DFT results

cubic BAs in No. 216, +1.6% strain applied along the [001] axis | GW (G0W0 from PBE) | calculated band gap 1.63 eV; vs experiment: unstrained BAs (cubic (zinc blende), F-43m): band gap = 1.82 eV (single crystal, 300 K, UV-visible absorption)
hexagonal ZrN in No. 194 | DFT-PBE | volume 12.1 Å³/atom; vs experiment: ZrN (Fm-3m): volume = 11.99 Å³/atom (diffraction)
B3 ZnO | DFT-HSE06 | calculated band gap 2.39 eV; vs experiment: band gap = 3.27 eV (zinc blende)
tetragonal Ta2Se in No. 129 | vdW-DF-cx | net moment 0.00 μB/atom
C15 SrIr2 | DFT-PBEsol | density of states within about 0.2 eV of the Fermi level 1.018 states/eV per atom | Drude plasma energy (mean over directions) 3.365 eV | resistivity times mean free path, ρλ (mean over directions) 13.36 10⁻¹⁶ Ω m²
wurtzite ZnS in No. 186, pressure: 7.5 GPa | DFT-PBEsol | hole mass (harmonic mean over directions) 0.442 m_e | shear modulus (Hill average) 31.96 GPa | Young's modulus (Hill average) 87.46 GPa | elastic constant C11 154.8 GPa | elastic constant C12 93.39 GPa; vs experiment: ZnS (P63mc) at ambient pressure: hole mass = 1.4 m_e (along c, top), shear modulus = 33.3 GPa (single crystal), Young's modulus = 87.3 GPa (single crystal), C11 = 131.2 GPa, C12 = 66.3 GPa
orthorhombic MoAl3B8 in No. 65 | DFT-r2SCAN | volume 8.5 Å³/atom
infinite-layer SrFeO2 | r²SCAN+rVV10 | density 5.37 g/cm³ | energy above competing phases 72 meV/atom | cohesive energy 5.43 eV/atom
monoclinic ZnV2O6 in No. 5 | r²SCAN+rVV10 | volume 15.1 Å³/atom
tetragonal PtO in No. 131, compare: mixture | LDA against the same mixture | energy in LDA above the mixture of its competing phases 171 meV per atom
perovskite-type YRh3B in Pm-3m | DFT-r2SCAN | net moment 0.11 μB/atom
monoclinic Hg4SO4 in No. 15 | DFT-r2SCAN | density 8.61 g/cm³ | energy above competing phases 11 meV/atom | cohesive energy 2.60 eV/atom
rhombohedral Na2Cu2S2Br in No. 166 | r²SCAN+rVV10 | volume 18.8 Å³/atom
orthorhombic HfSi2(1 5 0) in No. 65 | DFT-r2SCAN | surface energy 1.52 J/m2
tetragonal Mn7Al2 in No. 136 | DFT-r2SCAN | density 5.74 g/cm³ | cohesive energy 3.44 eV/atom | states at Fermi level 0.75 per eV per atom
IrNi in P-3m1 | LDA (VWN) | density of states within about 0.2 eV of the Fermi level 1.523 states/eV per atom | mean Fermi velocity 2.790 10⁵ m/s | largest spin moment on one atom 0.000 μB
RuNb3Se6 in P6322 | DFT (LDA) | net moment 0.00 μB/atom
hexagonal MoSSe in No. 187, -0.5% strain applied along the [11-20] axis | HSEsol | calculated smallest direct gap 1.456 eV
cubic Re3Ga in No. 223 | DFT-PBEsol | bulk modulus 310 GPa
tetragonal Ba2H2Te in No. 139 | DFT-r2SCAN | net moment 0.00 μB/atom
hexagonal Ca3PtAu4 in No. 174 | DFT-r2SCAN | density 10.35 g/cm³ | energy above competing phases 11 meV/atom | cohesive energy 4.04 eV/atom | states at Fermi level 0.30 per eV per atom
triclinic Li2BiAsF12 in No. 2, uniaxial ε_[001] = +1%, ε⊥ = 0 | HSE06@PBE | calculated band gap 4.89 eV
orthorhombic MgIn3 in No. 65 | DFT-PBEsol | lattice constant a 6.414 Å | lattice constant b 9.039 Å | lattice constant c 3.306 Å | density 6.389 g/cm³ | mean distance to the nearest neighbour 3.207 Å
tetragonal Li2ZnSiTe4 in No. 121 | r²SCAN+rVV10 | net moment 0.00 μB/atom